For uranium, the first ionization energy is 6.19 eV.

For neptunium, the first ionization energy is 6.27 eV.

The element plutonium has a first ionization energy of 6.03 eV.

In the gas phase, americium has a first ionization energy of 5.97 eV as a free atom.

Cm has a first ionization energy of 5.99 eV.

Bk has a first ionization energy of 6.20 eV.